{"formula": "Tb2Tl", "sg": "Pmmn", "xc": "r²SCAN", "elastic constant C11 [GPa]": 96.1, "elastic constant C12 [GPa]": 25.7, "elastic constant C13 [GPa]": 60.7, "elastic constant C22 [GPa]": 103, "elastic constant C23 [GPa]": 27.7, "elastic constant C33 [GPa]": 100}
{"formula": "Ruddlesden-Popper SrLa2Al2O7", "xc": "r²SCAN", "B/G": 1.81, "compressional wave velocity [km/s]": 7.09, "shear-wave speed cs [km/s]": 4.00, "mean sound velocity vm [km/s]": 4.45, "Debye temperature [K]": 577, "κ_min [W/m-K]": 1.6, "lab value": "mean speed of sound 4.623 km/s (polycrystal, 88.1% dense, ultrasonic), Debye temperature 586 K (polycrystal, 88.1% dense, from elastic constants, ultrasonic sound velocities)"}